DFT results

| Compound | lab value | Method | Spin moment of Fe [μB] |
|---|---|---|---|
| rhombohedral BiFeO3 | ordered moment 4.11 μB (rhombohedrally distorted perovskite, single crystal, for Fe) | HSE06+D3 | 3.92 |